Simulation summary

1. ZnC2N3 (C2/m): r2SCAN+rVV10 (remark: without LO-TO splitting) top optical phonon 2299 cm-1
2. tetragonal Ba2 O5 W1 (P4mm, #99): HSE theoretical least direct gap 4.72 eV; vs lab value: Ba2 O5 W1 (Pnma): band gap 3.9 eV (powder, UV-vis diffuse reflectance)